Simulation summary

ClCs6FH4 (space group C2/m)
functional: DFT-r2SCAN
formation energy: -1.01 eV/atom

AgBi2RhO6 (space group R3)
functional: DFT-HSE06
electronic permittivity: 10.4
refractive index: 3.23
birefringence: 0.598
reflectance below the gap: 0.278
electronic polarisability: 25.5 Å³ per formula unit

IrNa4O5 (space group P-1)
functional: DFT-r2SCAN
mean Bader charge (Na): 0.87 e
mean Bader charge (Ir): 2.20 e
mean Bader charge (O): -1.13 e

CuGd3S7Si (space group P6_3)
functional: DFT-r2SCAN
mean spins with what they induce (Gd): 7 μB

AgF6Ta (space group R-3)
functional: r2SCAN+rVV10
bulk modulus: 20 GPa

RuRh2Au (space group P4/mmm)
functional: DFT-r2SCAN
mean interband ε2 from 800 to 2500 nm: 94

Nb2W3Mo4 (space group P-3m1)
functional: DFT-r2SCAN
mean Bader basin volume (Nb): 13.9 Å³
mean Bader basin volume (W): 17.7 Å³
mean Bader basin volume (Mo): 16.2 Å³

PdInO2 (space group P63/mmc)
functional: DFT-PBEsol
theoretical band gap: 0.00 eV

Rh4Zn3Zr (space group P4/mmm)
functional: DFT-r2SCAN
mean Bader charge (Zr): 1.72 e
mean Bader charge (Rh): -0.71 e
mean Bader charge (Zn): 0.37 e

CdCo2P2 (space group I4/mmm), -0.75% (100) biaxial strain
functional: DFT-PBEsol
lowest optical phonon at the zone centre (negative if imaginary): 118.1 cm⁻¹

C18H20MnN4O8 (space group P-1)
functional: r2SCAN+rVV10
elastic constant (C24): 3.1 GPa
elastic constant (C25): 0.1 GPa
elastic constant (C26): 3.9 GPa
elastic constant (C34): -12.7 GPa
elastic constant (C35): -29.1 GPa
elastic constant (C36): 8.9 GPa

calcium ferrite-type Al2MgO4 (space group Pnma)
functional: r2SCAN shifted to the HSE06 gap
refractive index at long wavelengths: 1.72
electronic permittivity: 2.95
refractive index at 589 nm: 1.73
birefringence at long wavelengths: 0.008
birefringence at 589 nm: 0.008
Abbe number: 84
expt.: Al2MgO4 (Fd-3m): electronic permittivity 2.95 (square of refractive index, labelled sodium D line); Al2MgO4 (spinel, Fd-3m): refractive index 1.715 (at 589 nm)

Cr2MnNa3S6 (space group C2/m)
functional: DFT-r2SCAN
Curie Weiss temperature: 124 K

ordered YPt2Ga0.5Al1.5 (space group P-4m2)
functional: DFT-r2SCAN
nearest neighbours (Pt–Al): 2.42 Å
nearest neighbours (Pt–Ga): 2.54 Å
nearest neighbours (Y–Pt): 3.13 Å

PRuSe (space group P2_1/c)
functional: DFT-r2SCAN
isochoric specific heat at 298 K: 0.311 J/(g K)

Li2SiZn (space group F-43m)
functional: DFT (LDA)
volume: 12.7 Å³/atom
expt.: Li2SiZn (P-3m1): volume 16.06 Å³/atom (diffraction)